DFT results

When yttrium scandium carbide (YScC) (space group No. 11) is calculated with r2SCAN+rVV10, the calculated E_gap is 0.0 eV.

When LaAs3O9 (space group No. 63) is calculated with HSE06 hybrid DFT, the calculated E_gap is 3.0 eV.

When calcium niobium oxide (Ca3NbO5) (space group No. 14) is calculated with HSE06 hybrid DFT, the calculated E_gap is 2.1 eV.

When Rb4Ce3HfSe8 (space group R-3m) is calculated with r2SCAN+rVV10, the calculated E_gap is 0.0 eV.

When barium titanium oxide (Ba4Ti3O10) (space group No. 139) is calculated with HSE06 hybrid DFT, the calculated E_gap is 3.2 eV.

We ran HSE06 hybrid DFT on sodium yttrium scandium selenide (Na3YSc2Se6) (space group No. 12) and found that its calculated E_gap is 2.4 eV.

When Ga7AlSe5S3 (space group No. 156) (at a pressure of 2 GPa) is calculated with DD-r2SCANH, the calculated E_gap is 2.0 eV.

We ran MS2 on yttrium barium silver oxide (YBa2Ag3O6) (space group No. 123) (at a pressure of 12 GPa) and found that its calculated E_gap is 0.0 eV.

We ran evGW0@r2SCAN on CdGeTeO6 (space group No. 149) and found that its calculated E_gap is 4.6 eV.

When Ga3BNAs3 (space group No. 8) is calculated with r2SCAN+SOC, the calculated E_gap is 0.0 eV.

We ran HSE06 hybrid DFT on rubidium scandium oxide (Rb2Sc4O7) (space group No. 162) and found that its calculated E_gap is 6.0 eV.

We ran HSE06 hybrid DFT on PdSCl2 (space group No. 2) and found that its calculated E_gap is 2.5 eV.

When Hg3Te2S (space group No. 36) is calculated with GW (G0W0@HSE06), the calculated E_gap is 0.1 eV.

When indium aluminum selenide (InAlSe2) (space group No. 12) is calculated with HSE06 hybrid DFT, the calculated E_gap is 0.0 eV.

We ran HSE06 hybrid DFT on magnesium mercury zinc sulfide (MgHg2ZnS4) (space group No. 156) and found that its calculated E_gap is 1.4 eV.

We ran r2SCAN meta-GGA on iron cobalt silicide (FeCoSi) (space group No. 62) (at a pressure of 5 GPa) and found that its calculated E_gap is 0.0 eV.

When barium oxide (Ba4O3) (space group No. 215) ((111) biaxial strain, ε = +3.6%) is calculated with DFT-LDA (remark: doubtful: the gap is so narrow that the bands may be crossed or inverted), the calculated E_gap is 0.1 eV.

We ran HSE06 hybrid DFT on the Fe-Pt-Cu compound FePt2Cu2 (space group No. 12) and found that its calculated E_gap is 0.0 eV.

We ran r2SCAN meta-GGA on AgHg3F7 (space group C2/m) and found that its calculated E_gap is 0.2 eV.

When NICl (space group P-1) is calculated with HSE06+D3(BJ), the calculated E_gap is 2.4 eV.

We ran HSE06 hybrid DFT on CsNaLi2Lu2O5 (space group No. 63) and found that its calculated E_gap is 5.3 eV.

We ran HSE06 hybrid DFT on Li2HfO3 (space group C2/c) and found that its calculated E_gap is 6.0 eV.

We ran HSE06 hybrid DFT on Sr4BiNTe (space group No. 63) and found that its calculated E_gap is 1.2 eV.

When the Nb-W compound NbW7 (space group No. 123) (at a pressure of 12 GPa) is calculated with r2SCAN meta-GGA, the calculated E_gap is 0.0 eV.

We ran r2SCAN meta-GGA on potassium cerium oxide (K2CeO3) (space group No. 12) and found that its calculated E_gap is 2.6 eV.

We ran SOGGA on the (11-20) surface of vanadium tungsten aluminum carbide (V3WAl2C2) (space group No. 156) (t_film = 5.8 Å) and found that its calculated E_gap is 0.0 eV.

When the Sr-Pd-Sn compound Sr2Pd2Sn (space group No. 15) is calculated with HSE06 hybrid DFT, the calculated E_gap is 0.0 eV.

We ran HSE06 hybrid DFT on lead cadmium tin selenide (PbCdSn2Se4) (space group No. 47) and found that its calculated E_gap is 0.0 eV.

We ran DFT (PBE) on CaZn2N2 (space group P-3m1) and found that its calculated E_gap is 0.7 eV. Experiment gives CaZn2N2 (P-3m1) a band gap of 1.9 eV (crystalline CaZn2N2, powder, 300 K, optical absorption).

We ran HSE06 hybrid DFT on the La-In-Ga compound La3In2Ga (space group No. 164) (uniaxial strain ε = -1.5% along [11-20]) and found that its calculated E_gap is 0.0 eV.

When potassium chromium vanadium telluride (K3Cr2VTe6) (space group No. 12) is calculated with HSE06 hybrid DFT, the calculated E_gap is 0.6 eV.

When rubidium uranium ruthenium oxide (RbURuO6) (space group No. 74) is calculated with HSE06 hybrid DFT, the calculated E_gap is 2.0 eV.